DFT results

r²SCAN+SOC run on tetragonal AlMn₅Ta₄ in P4/mmm finished: spin magnetisation = 0.46 T
r²SCAN+rVV10 run on monoclinic La₈Sb₃Sn₃ in C2, 119Sn Mössbauer spectrum finished: mean isomer shift against CaSnO3 or SnO2 = 1.91 mm/s
r2SCAN run on rhombohedral CdN₃O₆Tl in R3 (remark: signs depend on the cell's orientation) finished: piezoelectric strain coefficient (d11) = -5.6 pC/N, piezoelectric strain coefficient (d14) = 1.9 pC/N, piezoelectric strain coefficient (d15) = -2.8 pC/N, piezoelectric strain coefficient (d22) = -0.8 pC/N, piezoelectric strain coefficient (d31) = -1.3 pC/N, piezoelectric strain coefficient (d33) = -2.1 pC/N
r2SCAN run on rhombohedral AlInO₃ in R32 finished: energy of formation = -2.48 eV/atom
r2SCAN run on rhombohedral Pd₃Se₂ in R32 finished: energy of formation = -0.32 eV/atom
PBEsol+DMFT at 600 K with a fixed double counting, paramagnetic run on hexagonal FeNZr₂ in P6₃/mmc, double counting: fixed, bands: pbesol, kelvin: 600 finished: paramagnet's gap by DMFT = 0.0 eV, mass enhancement by DMFT = 1.75, electronic heat capacity coefficient γ by DMFT, per formula unit = 9.5 mJ/(mol K²), paramagnet's largest lasting local moment along one axis by DMFT = 0.62 μB, largest instantaneous local moment along one axis by DMFT = 1.85 μB
PBEsol run on cubic Au₃Mo₄O₁₂ in Im-3, biaxially strained by +2% in the (001) plane finished: density of states within about 0.4 eV of the Fermi level = 0.319 states/eV per atom, energy relative to the unstrained cell = 12.60 meV/atom, mean in-plane stress, positive in tension = 8.682 GPa
r²SCAN+U run on Rb2BaNp2O7 in I4/mmm finished: electrons per atom (filled shells, Rb 4p) = 5.9, band centre from the valence band top (filled shells, Rb 4p) = -10.98 eV, electrons per atom (filled shells, Ba 5p) = 5.9, band centre from the valence band top (filled shells, Ba 5p) = -12.35 eV, electrons per atom (filled shells, Np 6d) = 1.6, band centre from the valence band top (filled shells, Np 6d) = -4.17 eV
r2SCAN run on Ba3WO6 in R-3 finished: highest phonon frequency = 769 cm-1, mean phonon frequency = 278 cm-1, Debye temperature of the mean phonon frequency = 533 K, widest phonon gap = 110 cm-1, zero point energy = 51.7 meV/atom, isochoric specific heat at 298 K = 0.300 J/(g K)
r2SCAN run on rhombohedral Sc₃Te₄ in R3m finished: width of the hyperbolic range of photon energy = 0.25 eV, chroma C* = 4, lightness L* = 68, redness a* = -4, yellowness b* = -1, least plasma energy over polarisations = 0.21 eV
a dielectric-dependent hybrid+SOC run on LaScO₃/SrHfO₃ heterojunction, (001) orientation, at the in-plane lattice constant of LaScO₃ finished: hole barrier from the first layer into the second = 0.517 eV, theoretical first layer's gap = 6.168 eV, theoretical second layer's gap = 6.402 eV
r²SCAN+rVV10 run on monoclinic C₆H₁₀Br₄FeN₂ in P2₁/m finished: volume = 13.2 Å³/atom; vs experimental value: volume 14.25 Å³/atom (294 K, diffraction)